First-principles data

Crystal & Space group & System & Method & Remark & Result & experiment \\
\hline
Cu2Au6Al & C2/m & - & r²SCAN & - & bare intraband plasma frequency ħω_p 7.08 eV; smallest eigenvalue of the unscreened plasma frequency tensor 6.03 eV; localised surface plasmon Q factor (−ε$_{1}$/ε$_{2}$) for 633 nm light 1.8; opaque-surface solar absorptance α$_{sol}$ 23 %; T$_{vis}$ of a 10 nm film 41 %; energy width ΔE of the hyperbolic window 0.00 eV & - \\
Sr3MoO6 & R-3 & (11-20) surface, ending in SrO (out of SrO2) over SrO2, 2 O, 2 Mo, 2 O, SrO2, SrO2 and 2 Sr, from the bulk band edges & r²SCAN & - & CBM depth below vacuum 2.1 eV & - \\
Ga$_{2}$O$_{3}$ & Cmc2$_{1}$ & - & r²SCAN & - & conduction-band effective mass 0.36 m0 & Ga2O3 (β, C2/m): electron mass = 0.28 m_e (single crystal, approximate) \\
NaMnSb & P4/nmm & - & r²SCAN & - & average phonon frequency of the Na atoms 135 1/cm; average phonon frequency of the Mn atoms 155 1/cm; average phonon frequency of the Sb atoms 107 1/cm & - \\
crystalline Zr$_{3}$TaC$_{4}$/HfO$_{2}$ & - & - & r²SCAN & a learned potential made the glass; this method failed its lab check & effective work function 4.067 eV & - \\
Sc$_{4}$C$_{2}$SbAs & P-6m2 & biaxially strained by -0.5% in the (11-20) plane & GGA-PBEsol & - & mean density of states in a window of roughly ±0.2 eV centred on E$_{F}$ 0.288 states/eV per atom; E$_{strain}$ 0.563 meV/atom; avg. in-plane stress (+ = tension) -1.030 GPa & - \\
HfRh$_{2}$Pt$_{8}$ & C2/m & - & r²SCAN & - & plasma frequency 3.61 eV; r.m.s. Fermi speed 2.74 ×10⁵ m/s; interconnect figure of merit ρλ 11.9 ×10⁻¹⁶ Ω m²; ω$_{p}$,min 3.25 eV; maximum Drude plasma frequency 4.02 eV; resistivity–mean free path product along the best axis 9.71 ×10⁻¹⁶ Ω m² & - \\
Co$_{2}$GeO$_{3}$ & P-1 & - & r2SCAN+U shifted to the HSE06 gap & - & computed absorption threshold measured from the band-gap energy 0.25 eV; direct absorption onset at α = 10 μm⁻¹ 3.23 eV; absorption coefficient at 589 nm from direct transitions 0.00 per μm; ideal PCE at 0.5 μm absorber thickness (direct transitions only) 6.2 % & - \\
TaMnCoRu & F-43m & - & r²SCAN & - & mean Ta Bader volume 13.5 Å3; mean Mn Bader volume 11.0 Å3; mean Co Bader volume 13.4 Å3; mean Ru Bader volume 18.4 Å3 & - \\
KTl$_{2}$Sc$_{3}$F$_{12}$ & R-3m & - & r²SCAN & - & enthalpy of formation -3.6 eV atom⁻¹ & - \\
Li$_{3}$LaBi$_{2}$ & P-3m1 & 600 K & r²SCAN & - & κ$_{L}$ along a 1.6 W m-1 K-1; lattice thermal conductivity κ$_{l}$ in the b direction 1.6 W m-1 K-1; κ$_{ph}$ ∥ c 1.3 W m-1 K-1 & - \\
Zn$_{2}$Sn$_{2}$Sb$_{3}$P & C2 & electron transport & r2SCAN + spin-orbit coupling & The undoped crystal's own electrons and holes change the coefficient by 10 μV/K or more up to 10¹⁹ per cm³ at 600 K and up to 10¹⁹ at 900 K, and the second set's often at heavier doping and lower temperature too. Those values hang on the gap, and on giving electrons and holes the same relaxation time. r2SCAN usually makes a gap too narrow. HSE06 gives these bands a gap of 0.55 eV & thermopower at room temperature for a doping level of 1e+18 cm⁻³ -317 μV K⁻¹; thermopower at room temperature for a doping level of 1e+19 cm⁻³ -153 μV K⁻¹; thermopower at room temperature for a doping level of 1e+20 cm⁻³ -58 μV K⁻¹ & - \\
BiOCl(001)/MgB$_{7}$(010) interface & - & - & r2SCAN+rVV10 & - & ideal work of separation 0.684 J m-2; shortest nearest-neighbor distance across the interface 1.94 Å; interface dipole potential step ΔV 1.14 eV & - \\
Ca$_{2}$MgPt$_{3}$Zn$_{4}$ & P-4m2 & - & r²SCAN & - & density of states at the Fermi level 0.35 per eV per atom & - \\
Ba$_{4}$As$_{2}$HBr & R-3m & biaxially strained by +3% in the (0001) plane & HSE & - & wavenumber of the lowest-lying optical phonon at the Brillouin zone centre (negative if imaginary) 32.67 1/cm & - \\
AlP(110)/Y$_{2}$O$_{3}$(110) & - & - & r2SCAN+rVV10 with HSE06 band edges & - & valence band offset E$_{v}$(AlP) − E$_{v}$(Y$_{2}$O$_{3}$) 3.08 eV; conduction band offset E$_{c}$(AlP) − E$_{c}$(Y$_{2}$O$_{3}$) -0.33 eV & - \\
ZrMn$_{2}$ & I4/mmm & lattice fixed to that of VMn$_{2}$ & WC & - & computed band gap E$_{g}$ 0.0 eV & - \\
Na$_{2}$MnSnI$_{6}$ & R3 & - & HSE & - & wavenumber of the lowest-lying optical phonon at the Brillouin zone centre (negative if imaginary) 37.33 1/cm & - \\
Ni4As3Se5 & R3 & - & r²SCAN & - & elastic constant C$_{11}$ 158 GPa; elastic constant C$_{12}$ 53.1 GPa; elastic constant C$_{13}$ 57.8 GPa; elastic constant C$_{33}$ 156 GPa; elastic constant C$_{44}$ 59.4 GPa; elastic constant C$_{14}$ 1.8 GPa & - \\
L10 NiPt & P4/mmm & strained +1.5% in shear between [001] and [100] & HSE & doubtful: the cells may be in different spin or electronic states, so their differences needn't come from the stated change & net magnetization 0.8 Bohr magnetons per atom & unstrained Ni0.5Pt0.5 (alloy, Fm-3m): saturation moment per atom = 0.22 μB (average moment per atom) \\
SrZnAsI & R-3m & - & r2SCAN+D3(BJ) & - & wavenumber of the lowest-lying optical phonon at the Brillouin zone centre (negative if imaginary) 27.94 1/cm & - \\
Bi$_{3}$AsSe$_{3}$ & P2$_{1}$/m & - & r2SCAN's bands fitted to HSE06's (with spin-orbit coupling) & - & HSE06+SOC band gap of the bands used 0.27 eV & - \\
InTi$_{2}$C & R3m & lattice fixed to that of MgTi$_{2}$C & GGA-PBEsol & - & wavenumber of the lowest-lying optical phonon at the Brillouin zone centre (negative if imaginary) 79.41 1/cm & - \\
tetragonal Ca₂UF₈ & #139 & - & r2SCAN+U & - & net magnetization 0.2 Bohr magnetons per atom & - \\